r2SCAN+rVV10 run on Bi3SbAs4 in Pm-3m finished: elastic tensor component C11 = 191 GPa, elastic tensor component C12 = 13.4 GPa, elastic tensor component C44 = 26.2 GPa
r2SCAN run on FePtAl2 in Fm-3m finished: elastic tensor component C11 = 235 GPa, elastic tensor component C12 = 117 GPa, elastic tensor component C44 = 114 GPa
r2SCAN+rVV10 run on C16H10AgClN2O4 in Pc finished: elastic tensor component C11 = 22.8 GPa, elastic tensor component C12 = 13.2 GPa, elastic tensor component C13 = 11.9 GPa, elastic tensor component C22 = 18.1 GPa, elastic tensor component C23 = 12.4 GPa, elastic tensor component C33 = 33.9 GPa
r2SCAN run on Mn2PdAu3 in Cmmm finished: elastic tensor component C11 = 179 GPa, elastic tensor component C12 = 101 GPa, elastic tensor component C13 = 131 GPa, elastic tensor component C22 = 175 GPa, elastic tensor component C23 = 121 GPa, elastic tensor component C33 = 167 GPa
r2SCAN run on La2Pd6Ge in C2/m finished: elastic tensor component C44 = 20.7 GPa, elastic tensor component C55 = 31.4 GPa, elastic tensor component C66 = 40.8 GPa, elastic tensor component C15 = 3.1 GPa, elastic tensor component C25 = -8.2 GPa, elastic tensor component C35 = 3.0 GPa
r2SCAN run on Ag5BiO4 in P21/c finished: elastic tensor component C11 = 82.1 GPa, elastic tensor component C12 = 64.0 GPa, elastic tensor component C13 = 48.9 GPa, elastic tensor component C22 = 109 GPa, elastic tensor component C23 = 64.3 GPa, elastic tensor component C33 = 58.4 GPa
r2SCAN+rVV10 run on Bi3AsTe6 in R3m finished: elastic tensor component C11 = 74.5 GPa, elastic tensor component C12 = 19.5 GPa, elastic tensor component C13 = 18.8 GPa, elastic tensor component C33 = 32.0 GPa, elastic tensor component C44 = 20.3 GPa, elastic tensor component C14 = 10.5 GPa
r2SCAN run on YIrO4 in P21/c (remark: elastically unstable) finished: elastic tensor component C46 = 3.9 GPa
r2SCAN run on matteuccite (NaHSO4·H2O) finished: elastic tensor component C46 = -1.6 GPa
r2SCAN run on SrRhAlSi2 in I-4m2 finished: elastic tensor component C11 = 173 GPa, elastic tensor component C12 = 64.7 GPa, elastic tensor component C13 = 64.2 GPa, elastic tensor component C33 = 177 GPa, elastic tensor component C44 = 77.1 GPa, elastic tensor component C66 = 53.1 GPa
r2SCAN run on CaNi2Si in P63/mmc finished: elastic tensor component C11 = 217 GPa, elastic tensor component C12 = 83.4 GPa, elastic tensor component C13 = 30.6 GPa, elastic tensor component C33 = 125 GPa, elastic tensor component C44 = 22.1 GPa
r2SCAN+rVV10 run on (XeF2)(N2O4) in P-1 finished: elastic tensor component C11 = 30.2 GPa, elastic tensor component C12 = 8.3 GPa, elastic tensor component C13 = 9.5 GPa, elastic tensor component C22 = 22.1 GPa, elastic tensor component C23 = 10.7 GPa, elastic tensor component C33 = 22.4 GPa
r2SCAN run on MgNiIrSn in I-4m2 finished: elastic tensor component C11 = 234 GPa, elastic tensor component C12 = 99.3 GPa, elastic tensor component C13 = 144 GPa, elastic tensor component C33 = 195 GPa, elastic tensor component C44 = 90.4 GPa, elastic tensor component C66 = 83.5 GPa
r2SCAN run on Ba3Ca4Sn4 in Immm finished: elastic tensor component C44 = 16.1 GPa, elastic tensor component C55 = 21.7 GPa, elastic tensor component C66 = 30.2 GPa
r2SCAN+rVV10 run on Sr2SnGeN in P21/m finished: elastic tensor component C44 = 35.1 GPa, elastic tensor component C55 = 22.2 GPa, elastic tensor component C66 = 27.9 GPa, elastic tensor component C15 = 2.8 GPa, elastic tensor component C25 = 1.4 GPa, elastic tensor component C35 = -2.8 GPa
r2SCAN and HSE06 run on Sm3NiAlS7 in P63 finished: elastic tensor component C11 = 113 GPa, elastic tensor component C12 = 35.0 GPa, elastic tensor component C13 = 50.8 GPa, elastic tensor component C33 = 101 GPa, elastic tensor component C44 = 39.2 GPa
r2SCAN run on BeZnSi2As4 in I-4 finished: elastic tensor component C16 = 0.6 GPa
r2SCAN run on CrAsSe in P213 finished: elastic tensor component C11 = 188 GPa, elastic tensor component C12 = 39.8 GPa, elastic tensor component C44 = 53.3 GPa
r2SCAN run on Nb2BN in Cmcm finished: elastic tensor component C11 = 515 GPa, elastic tensor component C12 = 171 GPa, elastic tensor component C13 = 201 GPa, elastic tensor component C22 = 551 GPa, elastic tensor component C23 = 169 GPa, elastic tensor component C33 = 544 GPa
r2SCAN run on AgRhF4 in P21/c finished: elastic tensor component C11 = 103 GPa, elastic tensor component C12 = 58.7 GPa, elastic tensor component C13 = 51.5 GPa, elastic tensor component C22 = 94.1 GPa, elastic tensor component C23 = 66.2 GPa, elastic tensor component C33 = 101 GPa
r2SCAN+rVV10 run on C13H13N3O2 in P21 finished: elastic tensor component C44 = 9.4 GPa, elastic tensor component C55 = 5.5 GPa, elastic tensor component C66 = 3.9 GPa, elastic tensor component C15 = 2.2 GPa, elastic tensor component C25 = -0.5 GPa, elastic tensor component C35 = 2.6 GPa
r2SCAN run on HoNi2B2C in I4/mmm finished: elastic tensor component C11 = 306 GPa, elastic tensor component C12 = 155 GPa, elastic tensor component C13 = 145 GPa, elastic tensor component C33 = 289 GPa, elastic tensor component C44 = 66.1 GPa, elastic tensor component C66 = 145 GPa [experiment: C11 294.7 GPa (77 K, ultrasonic phase method), C12 165.3 GPa (77 K, ultrasonic phase method), C33 282 GPa (77 K, ultrasonic phase method), C44 60.2 GPa (77 K, ultrasonic phase method), C66 151.5 GPa (77 K, ultrasonic phase method)]
r2SCAN run on La2MgO4 in I4/mmm finished: elastic tensor component C11 = 270 GPa, elastic tensor component C12 = 54.6 GPa, elastic tensor component C13 = 103 GPa, elastic tensor component C33 = 286 GPa, elastic tensor component C44 = 84.5 GPa, elastic tensor component C66 = 78.5 GPa
r2SCAN run on Ag8AlSn2 in P-1 finished: elastic tensor component C44 = 21.7 GPa, elastic tensor component C55 = 27.4 GPa, elastic tensor component C66 = 21.0 GPa, elastic tensor component C14 = 0.6 GPa, elastic tensor component C15 = 11.5 GPa, elastic tensor component C16 = -9.5 GPa